DFT results

- Ba2NiF6 (barium nickel fluoride) [I4/mmm, no. 139]: r²SCAN highest magnetic moment on any atom 1.67 μ_B, volume magnetization μ_0M 0.00 T, magnetic energy difference ΔE = E_other − E_FM (lowest-energy other order) -77 meV per magnetic atom [expt.: ordered moment = 1.9 μB (tetragonal, for Ni, 4.2 K)]
- Os2Ir7C [P-6m2]: r²SCAN volume per atom 13.3 Å3/atom
- LiF [Fm-3m], +1% uniaxial strain along [001]: GGA-PBE E_strain 0.205 meV atom⁻¹, longitudinal stress in uniaxial tension (+) or compression (−) 0.792 GPa
- Ti3NbCN3 [P4mm]: SevenNet-l3i5 (machine-learned potential) modulus of rigidity (Hill average) 147.7 GPa, Hill Young's modulus E_H 379.5 GPa, stiffness matrix element C11 468.5 GPa, stiffness matrix element C12 228.6 GPa, stiffness matrix element C13 168.7 GPa, stiffness matrix element C33 579.7 GPa
- titanium(II) chloride [Fd-3m, no. 227]: r2SCAN+U+rVV10 max. AM spin splitting 0.18 eV, mean altermagnetic band splitting 0.028 eV, energy gain of the most stable altermagnetic configuration over the lowest non-altermagnetic one 1.4 meV per magnetic atom
- AuHg2SbF6 [P-31m, no. 162]: r2SCAN+rVV10, for the best-conducting or the mean polarisation lowest plasmon energy ħω_p (highest-conductivity or averaged polarization) 3.37 eV
- MgZn2O3 (magnesium zinc oxide) [I-4m2, no. 119]: RPBE+D3 m_e* 0.23 m_0
- NaInS2 (sodium indium sulfide) [I-42d, no. 122]: r²SCAN binding energy of the lowest excitonic state corrected for screening by lattice polarisation 0.0946 eV, radius of the lowest-energy exciton including ionic screening 11.3 Å, ħω_ph at 90% of cumulative ionic screening 45 meV, fraction of the lowest exciton's binding energy lost to lattice screening 43 %, binding energy of the direct exciton normalized to the energy of the highest-lying polar phonon modes 2.12
- PbInCl3 (lead indium chloride) [R3c, no. 161]: HSE calculated smallest direct band-gap energy E_g,dir 3.36 eV
- AgAuSe3 (silver gold selenide) [C2/c, no. 15]: HSE calculated smallest direct band-gap energy E_g,dir 1.49 eV
- LaPt intermetallic [Fm-3m, no. 225]: GGA-PBE volume per atom 27.3 Å3/atom
- Al5PAs4 [Cm]: PET-MAD-S 1.6 (machine-learned potential) modulus of rigidity (Hill average) 41.30 GPa, Hill Young's modulus E_H 103.5 GPa
- Cs2BaCdF6 (cesium barium cadmium fluoride) [Fm-3m, no. 225], spin-restricted: r²SCAN ΔE_f -3.15 eV atom⁻¹
- MnGeTe2 [Pm]: HSE calculated energy band gap 0.37 eV
- lutetium orthotantalate [P21, no. 4]: r²SCAN ε_s 22.0 [expt.: LuTaO4 (M'-type fergusonite, P2/a, P2/c): static permittivity = 16.2 (ceramic, 300 K, infrared reflectivity fit)]
- zincblende indium monoantimonide, 8 GPa: GGA-PBEsol (remark: without LO-TO splitting) highest-frequency Γ mode without LO–TO splitting 208 1/cm [expt.: InSb (zincblende, F-43m) at ambient pressure: highest zone-centre phonon = 179.6 cm⁻¹ (300 K, polarized micro-Raman)]
- β-lithium aluminide [Fd-3m, no. 227], uniaxial strain ∥ [111]: -3%: r²SCAN (remark: doubtful) ħω_p,ab 2.956 eV
- KBOC [R3m, no. 160], gap: G0W0: the Bethe-Salpeter equation (on r2SCAN's bands) E_b^BSE (lowest singlet exciton) 1.485 eV, energy separation from S_1 to the first bright excitonic state 0.000 meV, energy of the first non-dark singlet exciton relative to the lowest singlet 0.000 meV, total oscillator strength per unit volume of the lowest-energy bright exciton 0.77 per nm³, oscillator strength of the first bright exciton along its strongest polarization direction 2.3 per nm³, energy of the lowest singlet exciton relative to the lowest triplet 280.7 meV
- Sr4AlSi7 (strontium aluminum silicide) [R3, no. 146]: r²SCAN spin polarization of the current (negative for minority spin) 0.0 %, ħω_p (minimum over directions) 1.82 eV, largest principal value of the plasma frequency tensor 2.04 eV, product of bulk resistivity and electron mean free path 55.9 10⁻¹⁶ Ω m², resistivity × electron MFP, best axis 51.6 10⁻¹⁶ Ω m², ρλ figure of merit along the least favorable axis 67.3 10⁻¹⁶ Ω m²
- NaLaVO4 (sodium lanthanum vanadium oxide) [P4/nmm, no. 129], double counting: following, kelvin: 1200: PBEsol+DMFT at 1200 K, paramagnetic E_g (DMFT, paramagnetic) 0.0 eV, largest long-lived local moment of the paramagnet along a single axis from dynamical mean-field theory 1.0 μ_B, maximum DMFT instantaneous local moment √⟨m_z²⟩ 1.58 μ_B
- KCu4S3 (potassium copper sulfide) [P4/mmm, no. 123]: r²SCAN energy width ΔE of the transparent range above the lowest plasmon resonance 0.24 eV, energy width of the hyperbolic regime 0.00 eV, CIE 1976 a,b chroma 7, L* 51, a* value -7, b* 2
- LiTi2H5 (lithium titanium hydride) [P3m1, no. 156]: GGA-PBE ΔE_f -0.40 eV atom⁻¹
- Sn3(PO4)Br3 [R3]: r2SCAN+rVV10 magnetic moment 0.00 μ_B/atom
- AgSbSeS [F-43m, no. 216]: r²SCAN ΔE_f -0.20 eV atom⁻¹